DFT results

We ran r2SCAN on CaCN2 (R-3m) and found that its V/N is 15 Å³/atom. In the lab, CaCN2 (R-3m) shows a volume of 14.54 Å³/atom (diffraction).
When Na2CaH4 (Cmmm) is calculated with r2SCAN, the V/N is 14 Å³/atom.
When TaTiAl6 (Cmmm) is calculated with EAM (force field), the V/N is 17 Å³/atom.
When rhombohedral KCu(CN)₂ (R3̄m) is calculated with r2SCAN, the V/N is 19 Å³/atom.
We ran r2SCAN on tetragonal ThOSe (P4/nmm) and found that its V/N is 19 Å³/atom. In the lab, ThOSe (P4/nmm) shows a volume of 19.10 Å³/atom (diffraction).
When hexagonal LaPtSn (P6̄2m) is calculated with r2SCAN, the V/N is 24 Å³/atom. In experiments on LaPtSn (Pnma), the volume is 23.63 Å³/atom (diffraction).
We ran r2SCAN+rVV10 on Ti4Ta5C8F2 (P-3m1) and found that its V/N is 11 Å³/atom.
When hexagonal NaC₈ (P6/mmm) is calculated with r2SCAN, the V/N is 11 Å³/atom.